Simulation summary

Calculations on trigonal Mg3HfCu8 in P3m1, trigonal with r²SCAN yield an E_hull of 4 meV/atom, a cohesive energy per atom of 3.69 eV per atom, a DOS(E_F) of 0.50 per eV per atom, a bare linear specific-heat coefficient γ_b of 14.3 mJ/(mol K²), a calculated density of 7.48 g/cm³ and a ΔE_f with SOC of -0.136 eV per atom.

With r²SCAN, we obtain for orthorhombic GdPt2Si in Pnma, orthorhombic an E_hull of 3 meV/atom, a cohesive energy per atom of 6.21 eV per atom, a DOS(E_F) of 0.36 per eV per atom, a bare linear specific-heat coefficient γ_b of 3.40 mJ/(mol K²), a calculated density of 13.47 g/cm³ and a ΔE_f with SOC of -1.170 eV per atom.

Calculations on NiTi3S6 in P-31c with r²SCAN yield a phonon contribution to the entropy (T = 50 K) of 13 J/(mol K), a phonon contribution to the entropy (T = 100 K) of 62 J/(mol K), a phonon contribution to the entropy (T = 200 K) of 170 J/(mol K), a phonon contribution to the entropy (T = 298 K) of 254 J/(mol K), a phonon contribution to the entropy (T = 600 K) of 418 J/(mol K) and a phonon contribution to the entropy (T = 1000 K) of 543 J/(mol K).

Calculations on monoclinic Rh4Sn3As in Pm, monoclinic with r²SCAN yield an E_hull of 33 meV/atom, a cohesive energy per atom of 4.80 eV per atom, a DOS(E_F) of 0.48 per eV per atom, a bare linear specific-heat coefficient γ_b of 9.04 mJ/(mol K²), a calculated density of 9.81 g/cm³ and a ΔE_f with SOC of -0.497 eV per atom.

Measurements on La2W3O12 (C2/c) find a standard entropy of 343 J/(mol K) and a highest zone-centre phonon of 950 cm⁻¹ (alpha, modulated scheelite-type, powder, 300 K, Raman scattering). With harmonic phonons in HSE06 (as a correction to r²SCAN's), we obtain for monoclinic La2W3O12 in C2/c, monoclinic a phonon entropy at 298 K calculated with the HSE06 hybrid functional of 382 J/(mol K), a heat capacity at 298 K in the harmonic approximation (HSE06) of 316 J/(mol K), an ω_upper/ω_lower of the lowest phonon gap (HSE06, 1 if none) of 1.03, a HSE06 hybrid-functional frequency of the top Gamma-point mode excluding the LO shift of 987 cm⁻¹, a largest imaginary phonon frequency (HSE06, given as negative, 0 if none) of 0 cm⁻¹ and a wavenumber of the lowest-lying q = 0 optical phonon at the HSE06 level (negative for an unstable mode) of 41 cm⁻¹.

Calculations on tetragonal Zr5RuAl4 in P4/mmm, tetragonal with PBEsol+DMFT yield an electronic specific heat coefficient of 19.63 mJ/(mol K²).

With r²SCAN, we obtain for rhombohedral Mg2Pt3Ga2 in R-3m, rhombohedral an E_hull of 7 meV/atom, a cohesive energy per atom of 4.53 eV per atom, a DOS(E_F) of 0.20 per eV per atom, a bare linear specific-heat coefficient γ_b of 3.29 mJ/(mol K²), a calculated density of 11.19 g/cm³ and a ΔE_f with SOC of -0.770 eV per atom.

With PBEsol+DMFT, we obtain for tetragonal Fe2MnGeN in I4/mcm, tetragonal an electronic specific heat coefficient of 24.395 mJ/(mol K²).